{"formula": "Ga5CuS8", "sg": "C2", "xc": "r2SCAN", "remark": "signs depend on the cell's orientation", "piezoelectric matrix element e14 (stress-charge form) [C/m2]": 0.03, "piezoelectric matrix element e16 (stress-charge form) [C/m2]": 0.06, "piezoelectric matrix element e21 (stress-charge form) [C/m2]": 0.10, "piezoelectric matrix element e22 (stress-charge form) [C/m2]": -0.03, "piezoelectric matrix element e23 (stress-charge form) [C/m2]": -0.11, "piezoelectric matrix element e25 (stress-charge form) [C/m2]": 0.01}
{"formula": "BaS2", "sg": "C2/c", "measured": "volume = 29.04 Å³/atom (diffraction)", "xc": "r²SCAN+rVV10", "mean atomic volume [Å^3/atom]": 29.2}